DFT results

orthorhombic V₃B₄ (Immm), at 4 gigapascals by DFT-r2SCAN -> volume 8 Å³ per atom; vs measured: V3B4 (Immm) at ambient pressure: volume = 8.52 Å³/atom (diffraction)